Computed values

r2SCAN predicts that NaLuPdO3 (C2/m, no. 12) has a calculated minimum direct energy gap of 1.25 eV.

sX-LDA gives fcc Ar (Fm-3m) (at 6 GPa) a calculated minimum vertical band gap of 10.41 eV and a hole effective mass (harmonic mean over directions) of 1.444 m_e. Measurements on Ar (Fm-3m) at ambient pressure find a band gap of 14.16 eV (limit of the j=3/2 exciton series).

r2SCAN gives Al at the Cd position (Al_Cd) in Cu2CdGeSe4 (Pc, no. 7) (1/4 substitution) a lattice parameter a of 6.609 Å, a lattice constant b of 6.941 Å, a lattice parameter c of 10.38 Å, an average bond length at the dopant site (4 nearest neighbors) of 2.439 Å and a change in average atomic volume of -0.587 %.

r2SCAN+rVV10 shifted to the HSE06 gap gives Rb2Tc3Se6 (C2/c, no. 15) a calculated blueshift of the absorption onset from the bandgap of 0.18 eV, a threshold energy for direct absorption of 10 per micrometer of 2.07 eV, a direct absorption coefficient at 589 nm of 12 per μm and a theoretical maximum power conversion efficiency of a 0.5 μm thick solar cell from direct absorption of 26.3 %.

r2SCAN predicts that La3Cu3Ga2 (Cmcm, no. 63) has a per-atom electron population of the occupied La(5d) states of 2.3, a lanthanum 5d band centre (filled states only, Fermi level at zero) of -1.90 eV, a per-atom electron population of the occupied La(4f) states of 0.2, a lanthanum 4f band centre (filled states only, Fermi level at zero) of -1.41 eV, a per-atom electron population of the occupied Cu(3d) states of 9.7 and a copper 3d band centre (filled states only, Fermi level at zero) of -3.09 eV.

r2SCAN gives hole self-trapping in Mg3Al2Si3O12 (Ia-3d, no. 230) a polaron binding energy of 1.09 eV, a height of the level above the top of the valence band of 3.19 eV and a lattice deformation energy of 2.10 eV.

r2SCAN gives ScZnAsO (P4/nmm, no. 129) a ΔE_f of -1.85 eV per atom.

HSE06 gives La2SnO5 (Pnma, no. 62) a calculated minimum direct energy gap of 4.63 eV.

r2SCAN predicts that CaPd(BO3)2 (R-3, no. 148) has an rms displacement of Ca along c at 298 K of 0.074 Å, a root-mean-square displacement of calcium perpendicular to the c axis at 298 K of 0.082 Å, an rms displacement of Pd along c at 298 K of 0.063 Å, a root-mean-square displacement of palladium perpendicular to the c axis at 298 K of 0.051 Å, an rms displacement of B along c at 298 K of 0.079 Å and a root-mean-square displacement of boron perpendicular to the c axis at 298 K of 0.066 Å.

r2SCAN predicts that Zr3CrAl3Ge2 (P-62m, no. 189) has a per-atom electron population of the occupied Zr(4d) states of 3.1, a zirconium 4d band centre (filled states only, Fermi level at zero) of -2.49 eV, a per-atom electron population of the occupied Cr(3d) states of 5.2, a chromium 3d band centre (filled states only, Fermi level at zero) of -2.01 eV, a per-atom electron population of the occupied Al(3p) states of 2.2 and an aluminum 3p band centre (filled states only, Fermi level at zero) of -3.86 eV.

WC gives CaZnGa4O8 (F-43m) a ΔE_f of -2.01 eV per atom.

rev-vdW-DF2 predicts that SnO (Cmce) has a magnetization M of 0.00 μB/atom.

r2SCAN gives SnGe3Si10 (R3m, no. 160) (biaxially strained by -1% in the (0001) plane) an electronic density of states near the Fermi level (within about 0.4 eV) of 0.087 states/eV per atom, a strain-induced change in total energy of 2.887 meV per atom and an average of the two in-plane principal stresses (tension taken as positive) of -2.050 GPa.

r2SCAN+rVV10 with HSE06 band edges predicts that a Se vacancy defect (Vac_Se) in RbAgSe4 (P212121, no. 19) (4a position with (x, y, z) = (0.13, 0.68, 0.62)) (remark: further charges may be stable) has a number of unpaired electrons (q = 0) of 0.00, a number of unpaired electrons (q = -1) of 1 and a number of unpaired electrons (q = -2) of 0.00.

r2SCAN+rVV10 gives CsPuVSe4 (P21/m) an absolute value of the spin moment μ_S at the Pu site (SOC included) of 4.70 μB, an absolute value of the spin moment μ_S at the V site (SOC included) of 0.99 μB and a net spin magnetic moment including spin–orbit interaction of 5.85 μB per formula unit.

r2SCAN predicts that RhPt2Sn4 (R-3m, no. 166) has a density of states at the Fermi level with spin-orbit coupling of 0.34 per eV per atom.

HISS+SOC gives V3N2 (R-3c) a calculated VBM–CBM gap of 0.00 eV.

r2SCAN gives Ca5NiPd2N2 (P4/mmm, no. 123) a bulk modulus of 67 GPa.

r2SCAN gives Sc6NiAg2 (Amm2) a mean Bader effective charge Q_B of Sc of 1.21 e, a mean Bader effective charge Q_B of Ni of -2.89 e and a mean Bader effective charge Q_B of Ag of -2.19 e.

r2SCAN+rVV10 predicts that Ti5Si4(001) (P41212) grown on Au(100) (Fm-3m) has an ideal work of separation of 3.15 J m-2, a shortest interatomic distance across the interface of 2.40 Å and a work function difference (film minus the substrate) of -0.778 eV.

HSE06 predicts that Gd2TiO5 (Pnma, no. 62) has a calculated VBM–CBM gap of 4.81 eV.

r2SCAN+rVV10 gives Tl8Br4Cl3F (C2/m, no. 12) a mean Bader effective charge Q_B of Tl of 0.71 e, a mean Bader effective charge Q_B of Br of -0.67 e, a mean Bader effective charge Q_B of Cl of -0.72 e and a mean Bader effective charge Q_B of F of -0.83 e.

SCAN predicts that La2Zr2O7 (Fd-3m) has an isotropic modulus of rigidity of 88.4 GPa, an orientation-averaged Young's modulus of 226 GPa, a Poisson's ratio of a randomly oriented polycrystal of 0.278, a second-order elastic constant C11 of 283 GPa, a second-order elastic constant C12 of 113 GPa and a second-order elastic constant C13 of 113 GPa. As measured, it has a shear modulus of 94.2 GPa (pyrochlore, ceramic, 298 K, fully dense value, ultrasonic pulse-echo), a Young's modulus of 236.2 GPa (polycrystal, 95.5% dense, pulse-echo) and a Poisson's ratio of 0.28.

r2SCAN predicts that KTl2F7 (Cmmm, no. 65) has a ΔE_hull of 26 meV per atom, a cohesive energy E_c of 3.36 eV per atom, a density ρ of 5.85 g/cc and a DFT+SOC formation energy of -2.214 eV per atom.